First-principles data

compound & symmetry & system & theory & result & experimental value \\
\hline
Co3SnN & Fd-3m & - & r²SCAN & principal EFG component V$_{zz}$ at the N site 0.45 ×10²¹ V/m²; electric field gradient asymmetry η at the nitrogen nucleus 0.57; magnitude of the N quadrupole coupling constant 0.224 MHz; maximum nitrogen nuclear quadrupole resonance (NQR) frequency 0.200 MHz & - \\
PaIn$_2$TlSe$_4$ & P2/m, #10 & - & r2SCAN+rVV10 & ħω_p 1.97 eV; root mean square (RMS) electron velocity on the Fermi surface 3.33 ×10⁵ m/s; bulk resistivity × electron mean free path 45.0 ×10⁻¹⁶ Ω m²; minimum plasma energy ħω_p 1.25 eV; maximum plasma frequency 2.57 eV; ρ$_{0λ}$ along the best axis 26.1 ×10⁻¹⁶ Ω m² & - \\
FeZnO$_2$ & Cm, #8 & - & r2SCAN+U & maximum atomic magnetic moment μ$_{max}$ 3.28 Bohr magnetons; μ$_{0M}$ 0.00 T; lowest energy among non-FM spin configurations, referenced to FM -71.5 meV per magnetic atom & - \\
Rh$_2$EuB$_2$N & I4/mmm, #139 & - & r²SCAN & calculated E$_g$ 0.00 eV & - \\
Nb$_3$SbP$_6$O$_{24}$ & R3, #146 & - & r²SCAN & longitudinal piezoelectric e constant maximised over direction 0.53 C m⁻²; piezoelectric coefficient d$_{33}$ maximized over crystal orientation 9.0 pC/N; maximum shear piezoelectric charge constant 18.3 pC/N; abs(d$_h$) 1.7 pC/N; longitudinal g$_{max}$ 67.4 mV m/N; max. coupling kt² 1.9 % & - \\
Fe$_9$LaSi$_4$ & I4/mcm, #140 & - & r2SCAN+DMFT at 600 K with a fixed double counting, paramagnetic & DMFT spectral gap in the paramagnetic state 0.0 eV; largest equal-time local moment along one axis in DMFT 2.01 Bohr magnetons; maximum persistent local moment μ$_{loc}$ (one Cartesian component, paramagnetic DMFT) 1.00 Bohr magnetons & - \\
Ru$_5$MgY$_2$Si$_2$ & P4/mbm, #127 & - & r²SCAN & real permittivity ε′ at 633 nm 5.2; Im(ε) at 633 nm 14 & - \\
NpH3 & Cmc21 & - & r²SCAN & E$_{hull}$ 41 meV/atom; E$_{coh}$ per atom 3.43 eV per atom; crystal density 9.67 g/cm3; ΔH$_f$ (incl. SOC) -0.555 eV per atom & NpH3 (trigonal, P-3c1): density = 9.64 g/cm³ \\
GaIn$_4$PAs$_4$ & Imm2, #44 & -0.8% axial strain in the [010] direction & PET-OMat-S (machine-learned potential) & lowest q = 0 optical phonon frequency ν$_{opt}$ (minus sign if imaginary) 44.08 cm⁻¹ & - \\
Bi$_6$MgO$_{20}$P$_4$ & P$\bar{1}$, #2 & - & r²SCAN & principal EFG component V$_{zz}$ at the Mg site 3.33 ×10²¹ V/m²; electric field gradient asymmetry η at the magnesium nucleus 0.36; magnitude of the Mg quadrupole coupling constant 16.0 MHz; maximum magnesium nuclear quadrupole resonance (NQR) frequency 4.69 MHz & - \\
Sr2Ta2O7 & Cmc21 & +2% biaxial strain in the (001) plane & DFT-LDA & calculated E$_g$ 2.69 eV & unstrained Sr2Ta2O7 (Cmcm): band gap = 4.6 eV \\
BaSr3Ti4O12 & P4/mmm & (101) surface, ending in half a plane of SrO over TiO2, SrO, TiO2 and BaO & r²SCAN & γ$_{surf}$ 1.20 J/m² & - \\